At the r²SCAN level, CaZrO3 (Cmcm) shows a gap slope with pressure of -12.2 meV/GPa, a calculated gap slope with log volume of 1.78 eV, a calculated least direct gap slope with log volume of 1.06 eV and a hydrostatic bulk modulus of 146 GPa. When CaZrO3 (GdFeO3-type perovskite, Pnma) is measured, the bulk modulus is 154 GPa (isothermal, from high-pressure compression).

At the r2SCAN+rVV10 level, the (001) surface plane of AlNaS2 (Pbca) shows a surface energy of 0.68 J/m².

At the r2SCAN+U level, CoO6Pt3 (Cmmm) shows a rms displacement along one axis at 298 K (Co) of 0.081 Å, a rms displacement along one axis at 298 K (Pt) of 0.050 Å and a rms displacement along one axis at 298 K (O) of 0.066 Å.

At the r2SCAN+rVV10 level, NiTaTe2 (Pmna) shows a colour CIELAB (L*) of 71, a colour CIELAB (a*) of -2, a colour CIELAB (b*) of 2 and a colour CIELAB (C*) of 3.

At the r²SCAN level, Au2Si2Th (I4/mmm) shows a permittivity at 633 nm (ε1) of 7.1 and a permittivity at 633 nm (ε2) of 23.

According to HSE06, lutetium disilicide (LuSi2) (I41/amd) has a density of states within about 0.2 eV of the Fermi level of 0.253 states/eV per atom.

According to r²SCAN, tantalum dioxide (TaO2) (I41/a) has an elastic constant (C16) of -6.2 GPa.

At the r2SCAN+U+rVV10 level, K2NiI4 (P-1) shows a mean Bader charge (K) of 0.84 e, a mean Bader charge (Ni) of 0.75 e and a mean Bader charge (I) of -0.61 e.

At the r²SCAN level, alpha-strontium metatantalate shows a rms displacement along one axis at 298 K (Sr) of 0.080 Å, a rms displacement along one axis at 298 K (Ta) of 0.060 Å and a rms displacement along one axis at 298 K (O) of 0.077 Å.

At the r2SCAN+rVV10 and r2SCAN level, S4I2O15 (P1) (remark: signs depend on the cell's orientation) shows a piezoelectric stress coefficient (e31) of 0.00 C/m², a piezoelectric stress coefficient (e32) of 0.18 C/m², a piezoelectric stress coefficient (e33) of 0.00 C/m², a piezoelectric stress coefficient (e34) of -0.03 C/m², a piezoelectric stress coefficient (e35) of 0.00 C/m² and a piezoelectric stress coefficient (e36) of -0.11 C/m².

According to r²SCAN, Al2AsSb (P-4m2) has a Frohlich binding (hole) of 8 meV and a Frohlich binding (electron) of 6 meV.

According to r2SCAN shifted to the HSE06 gap, BaCaGe (Pnma) has a refractive index at long wavelengths of 3.71, an electronic permittivity of 13.8, a refractive index at 589 nm of 3.90, a birefringence at long wavelengths of 0.097, a birefringence at 589 nm of 0.762 and an onset of direct absorption at 1 per μm of 0.70 eV.

At the r²SCAN level, CdMgS4Zn2 (Cm) shows a mean distance from S to its 4 nearest neighbours of 2.418 Å.

According to MGGAC, magnesium silicon nitride (MgSiN2) (R3m) has a calculated smallest direct gap of 2.624 eV. When MgSiN2 (Pna21) is measured, the smallest direct gap is 6.35 eV (film, optical transmittance).

According to r²SCAN, the (111) surface plane of Bi12O20Y (I23) (terminated by O (out of Bi3O7), with 3 O beneath and, on the other side, terminated by Bi3O6 (out of Bi3O7), with 3 O beneath) has a mean surface energy of 0.35 J/m².

At the r2SCAN+rVV10 level, HfTiS4 (P2/m) (remark: without LO-TO splitting) shows a highest zone-center phonon frequency of 350 cm⁻¹.